Calculated properties

* ZrPtGe (F-43m, cubic): PW91 energy of formation -1.02 eV/atom
* LiBe3BO5 (P1): GGA-PBEsol net moment 0.00 μB/atom
* FeIrSbO6 (P-42_1m, tetragonal): r²SCAN lead of parallel spins over the best other order -137 meV per magnetic atom
* tellurium dibromide (P2_1/c, monoclinic): rev-vdW-DF2 net moment 0.00 μB/atom
* PtS2 (Pa-3), (110) surface, 10.3 Å film: GGA-PBEsol surface energy 0.40 J/m2
* Ni2Ru(CN)6 (P-31m): r²SCAN density 3.21 g/cm³, energy above competing phases 243 meV/atom, cohesive energy 5.76 eV/atom
* beryllium (P6_3/mmc, hexagonal), under 2.5 GPa pressure: GGA-PBE theoretical band gap 0.00 eV; vs lab value: Be (P63/mmc) at ambient pressure: band gap 0 eV (a metal, no gap)
* LiFeF4 (P-421m): r²SCAN+U net moment 0.00 μB/atom
* BaPtBi (P63/mmc): r²SCAN density 9.55 g/cm³, energy above competing phases -8 meV/atom, cohesive energy 4.22 eV/atom, states at Fermi level 0.72 per eV per atom
* LiGdSi (P-62m, hexagonal): r²SCAN net moment 0.78 μB/atom
* LiOH (Cc): r²SCAN+rVV10 density 1.75 g/cm³, cohesive energy 3.85 eV/atom; vs lab value: LiOH (P4/nmm): density 1.46 g/cm³ (293 K), cohesive energy 1111.1 kJ/mol (298 K)
* molybdenum ditelluride, 2D sheet, two monolayers in the same orientation, tellurium above tellurium: r²SCAN+rVV10 electron affinity 3.88 eV